{"compound": "MgNiBN", "space_group": "P4/nmm", "method": "r²SCAN", "remark": "metallic, and in good metals electrons carry most of the heat", "Pugh ratio (K/G)": 1.87, "speed of longitudinal sound waves [km/s]": 8.00, "transverse sound velocity [km/s]": 4.47, "average acoustic velocity [km/s]": 4.98, "Debye temperature (ΘD) [K]": 689, "κ_min [W m⁻¹ K⁻¹]": 2.0}
{"compound": "TiBrCl", "space_group": "Pmn21", "method": "HSE06", "maximum magnitude of the atomic-sphere moment μ(Ti) [Bohr magnetons]": 1.55}
{"compound": "niobium manganese silicide NbMnSi", "space_group": "P-62m", "method": "r²SCAN", "bulk modulus [GPa]": 157}
{"compound": "lanthanum zirconium oxide La4Zr3O12", "space_group": "P1", "system": "native Zr interstitial", "method": "DD-RSH-CAM", "E(+/0) - E_VBM [eV]": 5.51, "E_CBM - E(+/0) [eV]": 1.06, "E(0/-) - E_VBM [eV]": 5.68, "E_CBM - E(0/-) [eV]": 0.89, "E(-/2-) - E_VBM [eV]": 5.71, "E_CBM - E(-/2-) [eV]": 0.85}
{"compound": "ScWN3", "space_group": "R3c", "method": "r²SCAN", "density ρ [g cm⁻³]": 7.78, "cohesive energy Ec [eV per atom]": 6.38}
{"compound": "NbP2S8", "space_group": "P-4n2", "method": "r²SCAN", "largest longitudinal component of the piezoelectric stress tensor in any direction [C m⁻²]": 0.02, "longitudinal piezoelectric d constant maximised over direction [pC/N]": 1.1, "maximum shear piezoelectric coefficient d [pC/N]": 2.5, "unsigned hydrostatic piezo coefficient dh [pC/N]": 0.0, "longitudinal piezoelectric g constant maximised over direction [mV m/N]": 20.2, "largest squared thickness coupling factor [%]": 0.1}
{"compound": "indium aluminum arsenide In2AlAs3", "space_group": "I-4m2", "system": "vacant Al site", "method": "r2SCAN+rVV10 with HSE06 band edges", "E(+/2-) - E_VBM [eV]": 0.66, "E_CBM - E(+/2-) [eV]": 0.47, "E(2-/3-) - E_VBM [eV]": 0.78, "E_CBM - E(2-/3-) [eV]": 0.34}
{"compound": "NbCu2 intermetallic", "space_group": "P63/mmc", "system": "(10-10) facet, 12.5 Å slab", "method": "HSE06", "work function Φ [eV]": 4.0}
{"compound": "Ti2Ag intermetallic", "space_group": "I4/mmm", "system": "-1.5% strain applied along the [001] axis", "method": "TM", "volume per atom [Å^3/atom]": 17}
{"compound": "niobium vanadium molybdenum silicide NbVMoSi", "space_group": "Ama2", "method": "PET-OMat-S (machine-learned potential)", "volume per atom [Å^3/atom]": 15}
{"compound": "MoS2/PbI2 vdW heterojunction", "method": "r2SCAN+rVV10 with HSE06 band edges", "remark": "this method failed a lab check: barrier for holes", "valence band offset Ev(PbI2) − Ev(MoS2) [eV]": -0.559}
{"compound": "red bronze KMo3O9", "space_group": "C2/m", "method": "r2SCAN+U", "conduction-band effective mass [m_0]": 1.20}
{"compound": "cubic RbBr(110) on top of orthorhombic RbO(011), lattice match 2", "method": "r2SCAN+rVV10", "work of separation per unit area [J/m²]": 0.230, "shortest nearest-neighbour distance across the interface [Å]": 2.74, "dipole-induced potential shift at the interface [eV]": 0.482}
{"compound": "Rh2InAl intermetallic", "space_group": "P4/mmm", "method": "r²SCAN", "remark": "metallic, and in good metals electrons carry most of the heat", "Pugh ratio (K/G)": 2.27, "speed of longitudinal sound waves [km/s]": 5.56, "transverse sound velocity [km/s]": 2.93, "average acoustic velocity [km/s]": 3.27, "Debye temperature (ΘD) [K]": 396, "κ_min [W m⁻¹ K⁻¹]": 1.1}
{"compound": "Y6As3TeS2", "space_group": "C2/m", "method": "r²SCAN", "hyperbolic spectral bandwidth Δ(ħω) [eV]": 0.00, "mean imaginary dielectric constant ε₂ due to interband transitions at wavelengths of 800 to 2500 nm": 3.7}
{"compound": "potassium platinum oxide K2PtO4", "space_group": "I4/mmm", "method": "r²SCAN", "enthalpy of formation [eV per atom]": -0.9}
{"compound": "Al", "space_group": "Im-3m", "system": "at 2.5 GPa", "method": "OFR2", "volume per atom [Å^3/atom]": 16, "experiment": "Al (Fm-3m) at ambient pressure: volume 16.60 Å³/atom (diffraction)"}
{"compound": "NaO3 (sodium ozonide)", "space_group": "Imm2", "method": "r2SCAN and HSE06", "εs": 4}
{"compound": "Ti4Pd5Al intermetallic", "space_group": "Pmmm", "method": "r²SCAN", "bulk resistivity times mean free path along the axis where the product is largest [×10⁻¹⁶ Ω m²]": 36.4}
{"compound": "calcium nickel copper silicide CaNiCuSi2", "space_group": "I-4m2", "method": "LDA", "volume per atom [Å^3/atom]": 15}
{"compound": "Rb4IrO4", "space_group": "I4/m", "system": "(100) surface, 4.1 Å film", "method": "HSE06", "remark": "not the ground state", "VBM depth below vacuum [eV]": 2.2}
{"compound": "Hf2FeNiBi2 intermetallic", "space_group": "I-42d", "method": "HSE06", "calculated Eg^dir [eV]": 1.33, "calculated energy gap including spin-orbit interaction [eV]": 0.90, "calculated minimum vertical band gap in the presence of SOC [eV]": 1.28}
{"compound": "MnCo2 intermetallic", "space_group": "Cmcm", "system": "(021) facet, outermost layer Mn, subsurface Co", "method": "r²SCAN", "magnetization integrated within the sphere around each topmost Mn atom [Bohr magnetons]": 3.90, "magnetization integrated within the sphere around each topmost Co atom [Bohr magnetons]": 2.14}
{"compound": "C8H8Ag2N6O11Zn", "space_group": "P-1", "method": "r2SCAN+rVV10", "elastic stiffness C24 [GPa]": -11.8, "elastic stiffness C25 [GPa]": -0.9, "elastic stiffness C26 [GPa]": 2.1, "elastic stiffness C34 [GPa]": -22.3, "elastic stiffness C35 [GPa]": -12.6, "elastic stiffness C36 [GPa]": -2.0}